DFT results

1. Sc6Ti10C15 (Im-3m): r²SCAN bulk modulus 206 GPa
2. Tl3Bi2NpSe6 (C2/m): r²SCAN+rVV10 electrons per atom (filled shells, Np 6d) 1.9, electrons per atom (filled shells, Np 5f) 4.2, band centre from the valence band top (filled shells, Np 5f) -0.44 eV, electrons per atom (filled shells, Se 4p) 4.5, band centre from the valence band top (filled shells, Se 4p) -2.75 eV
3. tetragonal La8AgAuAl2 (I4/mmm), +3% shear strain between [100] and [001]: r²SCAN lowest optical phonon at the zone centre (negative if imaginary) 35.76 cm⁻¹
4. trigonal Tm2CBrCl (P3m1): r²SCAN+rVV10 (remark: 4f levels left out) energy above hull 2 meV/atom, density 7.18 g/cm³
5. monoclinic Cs2(H3PO4)(SeO4) (P21/c): r²SCAN bulk over shear modulus 2.85, longitudinal sound speed 2.96 km/s, transverse sound speed 1.45 km/s, mean sound speed 1.63 km/s, Debye temperature 191 K, minimum lattice thermal conductivity 0.51 W/(m K)
6. cubic LaYIn4 (F-43m): r²SCAN interband ε2 (3 eV) 22, interband ε2 (5 eV) 6.1
7. K3CoFe3O8 (P1): HSE largest atomic moment 3.69 μB, magnetisation 0.00 T, lead of parallel spins over the best other order -423 meV per magnetic atom
8. monoclinic Cu2HgSnSe3S (Cm), aluminum on the tin site, in the growth that favours it most: r²SCAN with HSE06 band edges formation energy with Fermi level in mid gap 0.88 eV
9. trigonal PtCuGa (P3m1): r²SCAN resistivity times mean free path along worst axis 18.7 ×10⁻¹⁶ Ω m²
10. Ti2O(01-11) with a TaS2(0001) overlayer, coincidence cell 4: r²SCAN+rVV10 work of separation 2.46 J/m², shortest distance across 2.39 Å, contact potential 2.52 eV
11. ScIr3Si7 (R-3c), electrons: HSE06 with spin–orbit coupling Seebeck coefficient at 900 K (doping 1e+18 per cm³) -20 μV/K, Seebeck coefficient at 900 K (doping 1e+19 per cm³) -29 μV/K, Seebeck coefficient at 900 K (doping 1e+20 per cm³) -94 μV/K, Seebeck coefficient at 900 K (doping 1e+21 per cm³) -104 μV/K
12. Ba2Si5N8 (Pmn21), interstitial Fe: r²SCAN, against HSE06's band edges defect's donor level, below the conduction-band bottom 1.56 eV, defect's deepest level, from the nearer band edge 1.56 eV
13. tetragonal Zn5In2S8 (I-4m2): HSE theoretical least direct gap 2.64 eV, theoretical band gap with spin-orbit coupling 2.62 eV; vs lab value: Zn5In2S8 (P3m1): band gap = 2.88 eV (powder, diffuse reflectance); Zn5In2S8 (hexagonal): band gap = 2.84 eV
14. rhombohedral BaMg2Pt (R3m): HSE (remark: doubtful: it includes the strain energy of another functional's geometry) energy of formation -0.55 eV/atom
15. orthorhombic Y2AuIn (Amm2): r²SCAN interband ε2 (0.5 eV) 23, interband ε2 (0.75 eV) 41, interband ε2 (1 eV) 28, interband ε2 (1.25 eV) 33, interband ε2 (1.5 eV) 21, interband ε2 (2 eV) 14
16. monoclinic SrMo2O4(AsO4)2 (P21/c): HSE volume 14.2 Å³/atom